- KGdThTe6 (Imm2): DFT (r2SCAN) maximum local moment m_max 7.06 μ_B, magnetic polarization J 0.00 T, energy of the lowest non-ferromagnetic order relative to the ferromagnetic state -1 meV per magnetic atom
- Sn7RuO16 (R-3): r2SCANh maximum local moment m_max 1.23 μ_B, magnetic polarization J 0.00 T, energy of the lowest non-ferromagnetic order relative to the ferromagnetic state -2 meV per magnetic atom
- Mn2FePt5 (P4/mmm): DFT (r2SCAN) maximum local moment m_max 4.12 μ_B, magnetic polarization J 0.48 T, magnitude of the spin polarisation of the Fermi-level density of states 1 %, energy of the lowest non-ferromagnetic order relative to the ferromagnetic state -79 meV per magnetic atom
- lithium nickel vanadate (P4122): r2SCAN+rVV10 maximum local moment m_max 1.59 μ_B, magnetic polarization J 0.00 T, energy of the lowest non-ferromagnetic order relative to the ferromagnetic state -2 meV per magnetic atom
- Sc3Zr2Pt3 (P63/mcm): DFT (r2SCAN) (remark: the magnetic order is undecided) maximum local moment m_max 0.10 μ_B, magnetic polarization J 0.00 T, magnitude of the spin polarisation of the Fermi-level density of states 0.00 %
- CoSbF6 (P-1): r2SCAN+U+rVV10 maximum local moment m_max 2.65 μ_B, magnetic polarization J 0.00 T, energy of the lowest non-ferromagnetic order relative to the ferromagnetic state -14 meV per magnetic atom
- Ti3SnC (Pm-3m): DFT (r2SCAN) maximum local moment m_max 0.42 μ_B, magnetic polarization J 0.00 T, magnitude of the spin polarisation of the Fermi-level density of states 0.00 %, energy of the lowest non-ferromagnetic order relative to the ferromagnetic state -14 meV per magnetic atom
- CrSn2O6 (P21/c): r2SCAN+U+rVV10 (remark: the magnetic order is undecided) maximum local moment m_max 1.82 μ_B, magnetic polarization J 0.23 T, energy of the lowest non-ferromagnetic order relative to the ferromagnetic state 0.0 meV per magnetic atom
- SrTiCu (I4/mmm): DFT (r2SCAN) maximum local moment m_max 0.08 μ_B, magnetic polarization J 0.02 T, magnitude of the spin polarisation of the Fermi-level density of states 8 %
- sodium nickel dioxide (Pmmn): r2SCAN+U maximum local moment m_max 0.96 μ_B, magnetic polarization J 0.00 T, energy of the lowest non-ferromagnetic order relative to the ferromagnetic state -58 meV per magnetic atom [experiment: NaNiO2 (monoclinic Jahn-Teller distorted layered structure, C2/m): ordered moment = 1 μB (powder, for Ni, neutron diffraction)]
- CsFeO2 (Fd-3m): r2SCAN+U maximum local moment m_max 3.64 μ_B, magnetic polarization J 0.00 T, energy of the lowest non-ferromagnetic order relative to the ferromagnetic state -399 meV per magnetic atom [experiment: CsFeO2 (Pbca): ordered moment = 3.9 μB (for Fe, neutron powder diffraction)]
- Ba2Ti2Te5 (P21/m): DFT (r2SCAN) (remark: the magnetic order is undecided) maximum local moment m_max 0.96 μ_B, magnetic polarization J 0.07 T, energy of the lowest non-ferromagnetic order relative to the ferromagnetic state 0.0 meV per magnetic atom
- K4Ba4Ti3SnRu4O24 (P-43m): DFT (r2SCAN) maximum local moment m_max 1.44 μ_B, magnetic polarization J 0.00 T, energy of the lowest non-ferromagnetic order relative to the ferromagnetic state -94 meV per magnetic atom
- Ba2V3O8(OH) (P21/m): r2SCAN+U maximum local moment m_max 1.52 μ_B, magnetic polarization J 0.00 T, energy of the lowest non-ferromagnetic order relative to the ferromagnetic state -10 meV per magnetic atom
- Na6Cu3Ti2GeO12 (C2/m): r2SCANh (remark: the magnetic order is undecided) maximum local moment m_max 0.71 μ_B, magnetic polarization J 0.14 T
- Li10Rh2H7 (P3m1): DFT (r2SCAN) (remark: the magnetic order is undecided) maximum local moment m_max 0.32 μ_B, magnetic polarization J 0.00 T, magnitude of the spin polarisation of the Fermi-level density of states 2 %, energy of the lowest non-ferromagnetic order relative to the ferromagnetic state -1.4 meV per magnetic atom